CaAgF₃ (11-20) surface (space group No. 161), film thickness 8.9 Å
functional: HSE
calculated band gap: 4.21 eV

PdPt2NiGe2 (space group P3m1)
functional: N12
calculated band gap: 0.00 eV

KBiSe₂ (space group No. 166)
functional: r²SCAN+rVV10, corrected for spin-orbit coupling
calculated band gap: 0.94 eV
experimental value: optical gap = 1.09 eV (at room temperature, by diffuse reflectance, on a powder)

TaVCSe2 (space group P3m1)
functional: HSE
calculated band gap: 0.00 eV

Cr₅Mn (110) surface (space group No. 12), film thickness 10.6 Å
functional: HSE
calculated band gap: 0.00 eV

Ti₂Mo₅ (space group No. 139)
functional: HSE
calculated band gap: 0.00 eV

ScZrTi (space group No. 164)
functional: r²SCAN
calculated band gap: 0.00 eV

KCu₄S₃ (space group No. 123)
functional: LDA
calculated band gap: 0.00 eV
experimental value: band gap = 0 eV (metallic, no gap)

rocksalt PbTe, under +1.2% shear between [110] and [001]
functional: GGA-PBEsol
calculated band gap: 0.57 eV
experimental value: unstrained PbTe (Fm-3m): band gap = 0.32 eV (298 K)

NiCuZnAl (space group P4mm), on the lattice of PdCuZnAl
functional: HSE
calculated band gap: 0.00 eV

Na3LiTl4Br8 (space group R-3m)
functional: HSE
calculated band gap: 3.23 eV

Li₂CrVO₄ (space group No. 12)
functional: HSE
calculated band gap: 2.57 eV